Co6TiSi4 (space group P-6m2) by PBEsol -> volume per atom 11.4 A^3/atom
KSrFe3O6 (space group C2221) by r²SCAN -> volume per atom 16.9 A^3/atom
tetragonal zircon BiVO4 (space group I4_1/amd) by PBEsol -> volume per atom 14.2 A^3/atom; vs experimental value: volume = 14.63 Å³/atom (diffraction)
Nb3Si2 (space group P4/mbm) by PET-OMat-S (machine-learned potential) -> volume per atom 16.1 A^3/atom
Sr2CaGeO (space group P4/mmm) by r²SCAN -> volume per atom 24.1 A^3/atom
Na2SrVCl6 (space group R3) by r2SCAN+U+rVV10 -> volume per atom 25.0 A^3/atom
Y5Pd4In (space group P4/mmm) by r²SCAN -> volume per atom 22.4 A^3/atom
Ruddlesden-Popper Sr2ZrO4 by r²SCAN -> volume per atom 15.5 A^3/atom
MnFe2Pb3 (space group Cmmm) by PBEsol -> volume per atom 19.2 A^3/atom
CaTlSeBr (space group R3m) by r2SCAN+rVV10 -> volume per atom 31.0 A^3/atom
C4H4ClN3 (space group P2_1/c) by r2SCAN+rVV10 -> volume per atom 11.1 A^3/atom; vs experimental value: volume = 11.87 Å³/atom (294 K, diffraction)
Sc4CNSeS (space group P2/m) by PBEsol -> volume per atom 14.8 A^3/atom
K2CuCl3F (space group Amm2) by r2SCAN+rVV10 -> volume per atom 24.5 A^3/atom
RbSbS3 (space group Pca21) by r2SCAN+rVV10 -> volume per atom 29.3 A^3/atom
γ-InSe (space group R3m) by HSE06+D3 -> volume per atom 30.1 A^3/atom
InBi3 (space group Pm-3m) by r2SCAN+rVV10 -> volume per atom 30.0 A^3/atom